DFT results

Formula & Symmetry & Case & lab value & Method & Remark & Result \\
\hline
interface between LaSi$_2$ and SiGe(100) & - & - & - & r2SCAN with HSE06 band edges & - & n-type Schottky barrier height 0.955 eV; p-type Schottky barrier height 0.0796 eV \\
SrAg2PbCl6 & R-3 & at 4.5 GPa & - & r2SCAN & - & volume change -14.56 % \\
Ce2 Cu1 Ir3 & R-3m, no. 166 & - & - & r2SCAN & - & average Bader charge of Ce 1.38 e; average Bader charge of Ir -0.92 e; average Bader charge of Cu 0.00 e \\
Cu2 Ga1 Mn1 & F-43m, no. 216 & - & - & r2SCAN & - & density of states within about 0.2 eV of the Fermi energy 0.317 states/eV per atom; average Fermi velocity 8.059 10⁵ m/s; degree of spin polarisation around E$_F$ -10.74 %; largest atomic spin magnetic moment 3.730 μB; energy per atom referenced to the Fm-3m structure 36.28 meV/atom \\
Ir3 Mg1 V2 & P4/mmm, no. 123 & - & - & SevenNet-l3i5 (machine-learned potential) & - & K$_0$ 206 GPa \\
Cu2 Ni1 O5 W1 & P-1, no. 2 & - & - & r2SCAN+U & - & density 7.14 g/cm3 \\
B2 Ba2 O6 V1 & C2/m, no. 12 & - & - & r2SCAN+U & - & O 2p orbital occupancy per atom 5.0; centroid of the occupied O 2p PDOS (E$_{VBM}$ = 0) -4.99 eV \\
LaAu4Ga & Cmcm & - & - & r2SCAN & - & La 5d contribution to N(E$_F$) in states per eV per La atom 0.71; La 4f contribution to N(E$_F$) in states per eV per La atom 0.097; Au 5d contribution to N(E$_F$) in states per eV per Au atom 0.088; Ga 4s contribution to N(E$_F$) in states per eV per Ga atom 0.075; Ga 4p contribution to N(E$_F$) in states per eV per Ga atom 0.60 \\
SbSiTe3 & R-3 & - & thermal conductivity 1 W/(m K) (polycrystal, 310 K, less the electrons' part) & Boltzmann equation in r2SCAN+rVV10 & - & fraction of the phonon thermal conductivity carried by interband tunneling at 300 K (r2SCAN BTE) 5.28 %; r2SCAN Boltzmann-transport lattice thermal conductivity anisotropy (highest/lowest direction) at 300 K 3.62; minimum principal component of κ$_{ph}$(300 K) from the BTE at the r²SCAN level 0.73 W/m-K; average phonon linewidth-to-frequency ratio at 300 K from the Boltzmann transport equation with r2SCAN 1.62 %; average lattice thermal conductivity at 300 K from the Boltzmann transport equation with r2SCAN 1.99 W/m-K; r²SCAN+rVV10 κ$_l$,avg at T = 300 K and grain size d = 20 nm 0.873 W/m-K \\
cubic PbHfO$_3$ & - & - & - & r2SCAN & with spin-orbit coupling & decomposition energy ΔE$_d$ (compound minus competing phases) 81 meV/atom \\
Cu1 Mo1 O4 & C2/c, no. 15 & - & Cu1 Mo1 O4 (P-1): formation enthalpy -225 kcal/mol (298 K) & rVV10 & - & heat of formation -1.59 eV atom⁻¹ \\
Bi1 Fe1 Ir1 O6 & P-31c, no. 163 & - & - & r2SCAN+U & - & Fe spin moment magnitude (with SOC) 4.01 μB; Ir spin moment magnitude (with SOC) 0.34 μB; net spin moment with SOC 0.76 μB per formula unit \\
defect chalcopyrite CdAl2Te4 & I-4 & - & - & HSE06 & - & calculated E$_g$ 2.58 eV \\
Li$_2$C$_5$O$_5$·2H$_2$O & C2/c, no. 15 & - & - & r2SCAN+rVV10 shifted to the HSE06 gap & - & calculated absorption onset relative to the band gap 0.16 eV; E$_{onset}$ (direct absorption, α = 10/μm) 2.70 eV; direct absorption coefficient at 589 nm 0.00 per μm; photovoltaic efficiency limit of a 0.5 μm film from direct optical transitions 10.8 % \\
Cr1 O4 Pt1 & I4$_1$md, no. 109 & - & - & r2SCAN & - & modulus of rigidity 97 GPa; Young's modulus 259 GPa \\
Ca1 O4 V2 & Fddd, no. 70 & - & - & r2SCAN+U & - & distance to the convex hull 77 meV/atom; density 4.07 g/cm3 \\